Calculated properties

AlGaN5Sc3 in R3m, #160 | DFT-PBEsol | lowest zone-center optical phonon frequency (negative if imaginary) 60.36 1/cm
alpha-Ti in P63/mmc, -2.4% biaxial strain in the (10-10) plane | GFN1-xTB (tight binding) | lowest zone-center optical phonon frequency (negative if imaginary) 155.8 1/cm
trigonal Se in P3121, +2.25% shear strain between [0001] and [1-100] | r²SCAN+D3(BJ) | lowest zone-center optical phonon frequency (negative if imaginary) 106.9 1/cm
chalcopyrite CuGaS2 | DFT-r2SCAN | lowest zone-center optical phonon frequency (negative if imaginary) 83.68 1/cm | orientation-averaged phonon thermal conductivity at 300 K 10.96 W/(m·K) | 300 K lattice thermal conductivity (LTC) transverse to the c axis 10.43 W/(m·K) | c-axis lattice thermal conductivity at 300 K 12.01 W/(m·K) | lattice thermal conductivity (κxx + κyy + κzz)/3 at 300 K with one isotope per element 11.03 W/(m·K); vs experiment: thermal conductivity 9.3 W/(m K) (295 K)
Ag4ScY in C2/m, #12, biaxially strained by +1.5% in the (010) plane, cell otherwise fixed | DFT-PBEsol | lowest zone-center optical phonon frequency (negative if imaginary) 74.38 1/cm
Pd5Ta in C2/m, #12 | DFT-PBEsol | lowest zone-center optical phonon frequency (negative if imaginary) 110.5 1/cm
Ga2GeS in I-42d, #122 | PET-MAD-S 1.6 (machine-learned potential) | lowest zone-center optical phonon frequency (negative if imaginary) 68.18 1/cm
BiLaNi in F-43m, #216, +3.6% shear, axes [001] and [110] | PET-OMat-S (machine-learned potential) | lowest zone-center optical phonon frequency (negative if imaginary) 105.5 1/cm
Cu3Au-type MnNi3, ε = +2% along [110], all other strain components zero | DFT-PBEsol | lowest zone-center optical phonon frequency (negative if imaginary) 211.1 1/cm
In2NP in P3m1, #156, biaxially strained by +1.5% in the (0001) plane, cell otherwise fixed | DFT-PBEsol | lowest zone-center optical phonon frequency (negative if imaginary) 42.42 1/cm
PtS3SeSn in Cm, #8, uniaxial strain ε = +3% along [001] | rVV10 | lowest zone-center optical phonon frequency (negative if imaginary) 84.56 1/cm
NbNi8 in I4/mmm | MACE-MPA-0 (machine-learned potential) | lowest zone-center optical phonon frequency (negative if imaginary) 141.1 1/cm
PtS2Se2Ti in P-3m1, #164, 6 GPa | HSE06+D3(BJ) | lowest zone-center optical phonon frequency (negative if imaginary) 64.88 1/cm
CrMoSi4C6 in P3m1 | DFT-PBEsol | lowest zone-center optical phonon frequency (negative if imaginary) 79.73 1/cm
Ca2SeTe3Zn2 in Cm, #8 | DFT-r2SCAN | lowest zone-center optical phonon frequency (negative if imaginary) 28.95 1/cm | ⟨ε∞⟩ 6.633 | mean long-wavelength refractive index 2.576
BaSiF6 in R-3 | PET-MAD-S 1.6 (machine-learned potential) | lowest zone-center optical phonon frequency (negative if imaginary) 76.05 1/cm